Calculated properties

| Crystal | Symmetry | System | experiment | Functional | Volume [Å³/atom] |
|---|---|---|---|---|---|
| orthorhombic Tl2SnVF6 | Pmmn, no. 59 | - | - | r²SCAN+U | 18 |
| orthorhombic La3Pd4Cu4 | Immm, no. 71 | ε_[100] = +0.5%, uniaxial | - | SevenNet-0 (machine-learned potential) | 20 |
| Mg2Si | P4/nmm | - | Mg2Si (Fm-3m): volume = 21.22 Å³/atom (diffraction) | PBEsol | 20 |
| tetragonal Pd2AuTl | P4/mmm, no. 123 | - | - | PET-MAD-S 1.6 (machine-learned potential) | 18 |
| V5W3O20 | P1 | - | - | r²SCAN+U | 13 |
| trigonal Ti3VAl2C2 | P3m1, no. 156 | - | - | r2SCAN | 13 |
| orthorhombic Pd6Au5In | Cmmm, no. 65 | - | - | r2SCAN | 16 |
| tetragonal MgCdY6Al4 | P4/mmm, no. 123 | m/n superlattice, m = 2, n = 2 | - | HSE06 | 24 |